{"compound": "ordered Sn0.125Ge0.125Si0.75", "space_group": "I-4", "system": "(3+3) SL", "method": "r²SCAN", "average volume per atom [Å³/atom]": 22.0}
{"compound": "AlSnSr2", "space_group": "P2_1/m", "method": "r²SCAN", "density of electronic states at ε_F [per eV per atom]": 0.48}
{"compound": "CrN2W", "space_group": "Cm", "system": "(001)-plane biaxial strain: -0.75%", "method": "PBEsol+DMFT", "long-time d-shell moment in the paramagnet (maximum over sites) [Bohr magnetons]": 2.227, "maximum short-time (τ = 0) d-shell moment [Bohr magnetons]": 2.712}
{"compound": "AsMn4Te2", "space_group": "I4/mmm", "system": "double counting: fixed, bands: r2scan, kelvin: 600", "method": "r2SCAN+DMFT at 600 K with no U on the anions and a fixed double counting, paramagnetic, with an assumed rate for phonons", "paramagnetic ρ_DMFT(600 K) [μΩ cm]": 934, "Seebeck coefficient S of the paramagnetic phase at T = 600 K from DMFT [μV K⁻¹]": -29}
{"compound": "indium monotelluride (InTe)", "space_group": "P6_3/mmc", "observed": "InTe (I4/mcm): thermal conductivity = 1 W/(m K) (300 K)", "method": "Boltzmann equation in r2SCAN+rVV10", "coherence fraction κ_C/(κ_P + κ_C) at 300 K from r2SCAN BTE calculations [%]": 0.49, "κ_L anisotropy (max/min) at 300 K from the r²SCAN phonon BTE": 5.82, "minimum principal component of κ_ph(300 K) from the BTE at the r²SCAN level [W/m·K]": 1.32, "average relative linewidth ⟨Γ/ω⟩ at 300 K from the r2SCAN phonon Boltzmann equation [%]": 1.10, "isotropic average of the lattice thermal conductivity tensor at 300 K (Boltzmann transport, r2SCAN meta-GGA) [W/m·K]": 5.55}
{"compound": "V2TiMoO8", "space_group": "Immm", "system": "(010) surface, 9.8 Å film", "method": "GGA-PBEsol", "specific surface energy [J m-2]": 0.78}
{"compound": "V2O5", "space_group": "C2/m", "system": "electrons", "method": "HSE06 + spin-orbit coupling", "S (300 K, doping 1e+18 cm⁻³) [μV K⁻¹]": -638, "S (300 K, doping 1e+19 cm⁻³) [μV K⁻¹]": -441, "S (300 K, doping 1e+20 cm⁻³) [μV K⁻¹]": -248, "S (300 K, doping 1e+21 cm⁻³) [μV K⁻¹]": -93}
{"compound": "CuIn2Sc6", "space_group": "P-62m", "method": "r²SCAN", "mean Bader atomic volume of scandium [Å³]": 14.9, "mean Bader atomic volume of copper [Å³]": 33.6, "mean Bader atomic volume of indium [Å³]": 39.7}
{"compound": "AgInS2(110)/ZnSe(110) junction", "method": "HSE", "remark": "not checked against measurements", "VBO (AgInS2 relative to ZnSe) [eV]": -0.06, "CBO (AgInS2 relative to ZnSe) [eV]": -0.95}
{"compound": "Sn3O(PO4)3", "space_group": "P21/m", "system": "119Sn Mössbauer spectrum", "method": "r²SCAN", "site-averaged isomer shift δ_IS (CaSnO3 or SnO2 reference) [mm/s]": 0.62}
{"compound": "AsBa2InSe5", "space_group": "Cmc2_1", "method": "r2SCAN + spin-orbit coupling", "energy separation of the spin-split valence bands [meV]": 50, "conduction-electron spin splitting [meV]": 7, "spin-splitting coefficient α_CB [eV Å]": 0.36}
{"compound": "NaNdP4O12", "space_group": "P21/c", "method": "HSE", "remark": "4f levels left out", "theoretical smallest direct gap [eV]": 7.68}
{"compound": "AsAu2Pd8", "space_group": "P4/mmm", "method": "r²SCAN", "average volume per atom [Å³/atom]": 15.8}
{"compound": "LiSrBi", "space_group": "P4/nmm", "method": "GGA-PBEsol", "harmonic average of the effective mass of holes over crystal directions [m_0]": 0.150, "polycrystalline shear modulus in the Voigt-Reuss-Hill approximation [GPa]": 22.47, "isotropic Young's modulus in the Voigt–Reuss–Hill (VRH) scheme [GPa]": 54.64, "elastic stiffness c11 [GPa]": 69.20, "elastic stiffness c12 [GPa]": 12.65}
{"compound": "ordered Hf0.5Zr0.5O2", "space_group": "P2_1/c", "method": "r²SCAN", "nearest-neighbour bond length d(Hf–O) [angstrom]": 2.09, "nearest-neighbour bond length d(Zr–O) [angstrom]": 2.10}
{"compound": "Co4MgSc5", "space_group": "P4/mmm", "method": "r²SCAN", "unscreened plasma frequency [eV]": 3.79, "Fermi velocity v_F (rms) [×10⁵ m/s]": 5.13, "ρλ [×10⁻¹⁶ Ω m²]": 19.7, "ω_p,min [eV]": 3.39, "highest plasma frequency ω_p in any direction [eV]": 3.97, "product of resistivity and electron mean free path along the most favourable axis [×10⁻¹⁶ Ω m²]": 16.7}
{"compound": "barium tellurate (BaTeO4)", "space_group": "Pbcn", "method": "r²SCAN", "hull distance [meV per atom]": 0.0, "atomisation energy per atom [eV atom⁻¹]": 4.56, "ρ_calc [g/cm3]": 5.28, "ΔH_f (incl. SOC) [eV atom⁻¹]": -1.937}
{"compound": "B19 PtV", "system": "uniaxial strain ∥ [100]: +2.4%", "method": "LDA", "remark": "doubtful: the average over energy may be far from the value at the Fermi level itself, and can even change the other way", "electronic density of states near the Fermi level (within about 0.2 eV) [states/eV per atom]": 0.953}
{"compound": "C2GeSZr4", "space_group": "P-6m2", "method": "r²SCAN", "nearest-neighbour bond length d(Zr–C) [angstrom]": 2.32, "nearest-neighbour bond length d(Zr–S) [angstrom]": 2.68, "nearest-neighbour bond length d(Zr–Ge) [angstrom]": 2.90}
{"compound": "Cs2Na2Se4U", "space_group": "C2/m", "method": "r2SCAN+rVV10", "E_f [eV atom⁻¹]": -1.46}
{"compound": "PrMg2(110) grown on Y3Al5O12(110)", "method": "r2SCAN+rVV10", "shortest interatomic distance across the interface [angstrom]": 1.96}
{"compound": "Se3SiY4", "space_group": "Cmmm", "method": "r²SCAN", "absorptive part ε_2 of the interband dielectric function averaged from 800 to 2500 nm": 5.6}
{"compound": "Cr2O7Ti2", "space_group": "P-1", "method": "r2SCAN+U", "E_f [eV atom⁻¹]": -2.86}
{"compound": "Ca2Ge4IrZn3", "space_group": "P-4m2", "method": "r²SCAN", "EFG tensor eigenvalue V_zz for Ca [×10²¹ V/m²]": -0.37, "Ca-site field-gradient asymmetry parameter": 0.28, "abs(C_Q) for Ca [MHz]": 0.366, "highest nuclear quadrupole resonance frequency of calcium [MHz]": 0.078}